Computed values

Pd<sub>14</sub>RhMg (Amm2)
functional: r2SCAN
cell volume per atom: 15.0 A^3/atom

GaMoO<sub>3</sub> (P2<sub>1</sub>/m)
functional: r²SCAN+rVV10
remark: not the ground state
cell volume per atom: 12.7 A^3/atom

NbUAgO<sub>6</sub> (P-31c)
functional: r2SCAN
cell volume per atom: 14.3 A^3/atom

Be<sub>2</sub>CsF<sub>5</sub> (C2)
functional: r2SCAN
cell volume per atom: 15.6 A^3/atom
experiment: Be2CsF5 (P4132): volume 15.62 Å³/atom (diffraction)

Ta<sub>5</sub>Hf (Cmmm)
functional: r2SCAN
cell volume per atom: 18.6 A^3/atom

Cd3Sn3Se2Te4 (C2/m)
functional: HISS
cell volume per atom: 28.7 A^3/atom

elemental silicon (Si) (Ia-3)
functional: Tersoff (force field)
cell volume per atom: 18.3 A^3/atom
experiment: volume 18.26 Å³/atom (diffraction)

Rb4SrNp3O12 (Im-3m)
functional: r2SCAN
cell volume per atom: 16.5 A^3/atom

Ca5YAu6 (Immm)
functional: r2SCAN
cell volume per atom: 23.4 A^3/atom

HfFeCu2 (P-4m2)
functional: r2SCAN
cell volume per atom: 13.8 A^3/atom

Sm6IrO12 (R-3)
functional: r2SCAN
cell volume per atom: 14.5 A^3/atom

C<sub>2</sub>H<sub>6</sub>KNO<sub>4</sub>S<sub>2</sub> (P2<sub>1</sub>/c)
functional: r²SCAN+rVV10
cell volume per atom: 11.1 A^3/atom
experiment: volume 11.51 Å³/atom (diffraction)

ThKP<sub>3</sub>O<sub>10</sub> (P2<sub>1</sub>2<sub>1</sub>2<sub>1</sub>)
functional: r2SCAN
cell volume per atom: 14.1 A^3/atom

Pt<sub>2</sub>NiCo<sub>5</sub>Fe<sub>6</sub> (Amm2)
functional: PBEsol
cell volume per atom: 11.6 A^3/atom

hexagonal zinc telluride (P6<sub>3</sub>mc)
functional: r2SCAN
cell volume per atom: 28.6 A^3/atom
experiment: volume 27.59 Å³/atom (diffraction)

BaNi2O3 (Cmmm)
functional: PBEsol
cell volume per atom: 14.2 A^3/atom

Sc2Zn5Cd (Amm2)
functional: PBEsol
cell volume per atom: 16.7 A^3/atom

PtY (Pm-3m)
functional: r2SCAN
cell volume per atom: 21.1 A^3/atom

ordered Mg<sub>0.5</sub>Cd<sub>0.5</sub>S<sub>0.5</sub>Te<sub>0.5</sub> (P3m1), uniaxially strained by -0.5% along [0001]
functional: r2SCAN
cell volume per atom: 29.1 A^3/atom

CuCo<sub>2</sub>Ti<sub>3</sub> (P4/mmm), biaxially strained by -3% in the (001) plane
functional: PET-OMat-S (machine-learned potential)
cell volume per atom: 13.4 A^3/atom

CaSnSe2 (P4/mmm)
functional: SCAN
cell volume per atom: 26.6 A^3/atom

Cu<sub>9</sub>ZrSc<sub>2</sub> (R-3m)
functional: r2SCAN
cell volume per atom: 14.1 A^3/atom

CV2 (Pbcn), at 5 GPa
functional: GFN1-xTB (tight binding)
cell volume per atom: 10.7 A^3/atom
experiment: CV2 (Pbcn) at ambient pressure: volume 10.99 Å³/atom (diffraction)

VOF (P-1)
functional: r²SCAN+U
cell volume per atom: 10.8 A^3/atom